First-principles data

r2SCAN meta-GGA gives trigonal Pb2HgSe3 (space group #164) a V/N of 27.3 Å³/atom. DFT (PBEsol) gives tetragonal Nd2AlO3N (space group #107) a f-electron excitation energy to the unoccupied bands in the Hubbard-I approximation of 6.4 eV. GFN1-xTB (tight binding) predicts that monoclinic InGaP2 (space group #8) has a Debye temperature derived from elastic moduli of 323.4 K. r2SCAN meta-GGA gives orthorhombic W2TcIr (space group #25) a ΔH_f of 0.00 eV/atom. Measurements on NH4Cl (solid, Pm-3m) find an electronic permittivity of 2.7. r2SCAN meta-GGA gives NH4Cl (space group P-43m) an electronic dielectric permittivity ε_el (r2SCAN meta-GGA) of 2.76. r2SCAN+U predicts that monoclinic Mn2TiO4(OH)2 (space group #12) has a maximum on-site magnetic moment of 3.32 Bohr magnetons, a saturation magnetization of 0.00 T and an energetic preference for ferromagnetism over the lowest-lying alternative ordering of -23.8 meV per magnetic atom. r2SCAN+D4 predicts that rhombohedral Ge2Te3I4 (space group #166) has a density ρ of 5.32 g/cm3 and a decomposition energy (negative if stable) of 35 meV/atom. PET-OMAD-S (machine-learned potential) gives hexagonal Ta2NbN3 (space group #187) an arithmetic mean of the Voigt and Reuss shear moduli of 196.0 GPa, a Young's modulus E in the Hill approximation of 485.4 GPa, a C11 of 548.8 GPa, a C12 of 178.7 GPa, a C13 of 159.6 GPa and a C33 of 699.9 GPa. r2SCAN meta-GGA predicts that TlCrCl3 (space group C2/c) has a density ρ of 4.63 g/cm3 and a cohesive energy per atom of 3.23 eV/atom. r2SCAN+rVV10 predicts that Li11Si6As5Te22 (space group C2) has a calculated VBM–CBM gap of 1.29 eV. In experiments on ErNiSi2 (Cmcm), the volume is 15.99 Å³/atom (295 K, diffraction). r2SCAN meta-GGA gives ErNiSi2 (space group Cmcm) a V/N of 15.8 Å³/atom. DFT (PBEsol) predicts that NbAl3 (space group I4/mmm) (on the lattice of CuAl3) (remark: doubtful) has a ρ_ph(300 K) in the ab plane of 25.21 μΩ-cm, a ρ_c (phonon-limited, 300 K) of 24.07 μΩ-cm, an electron-phonon interaction constant lambda of 0.075 and an electron mean free path λ (300 K) of 40.95 nm. SevenNet-l3i5 (machine-learned potential) predicts that trigonal NbAl (space group #164) has a ΔH_f of -0.01 eV/atom. r2SCAN meta-GGA predicts that CaPd2Si2 (space group I4/mmm) (on the lattice of CaNi2Si2) has a bulk resistivity × MFP, c direction of 10.75 10⁻¹⁶ Ω m². r2SCAN+U gives monoclinic Co2Ta4O13 (space group #12) a net magnetization of 0.00 μB/atom. optB86b-vdW gives rock-salt YAs (space group Fm-3m) (-4.5% biaxial strain in the (001) plane) a mean density of states in a window of roughly ±0.2 eV centred on E_F of 0.117 states/eV per atom, an elastic strain energy of 76.96 meV/atom and a mean in-plane stress (negative in compression) of -12.67 GPa.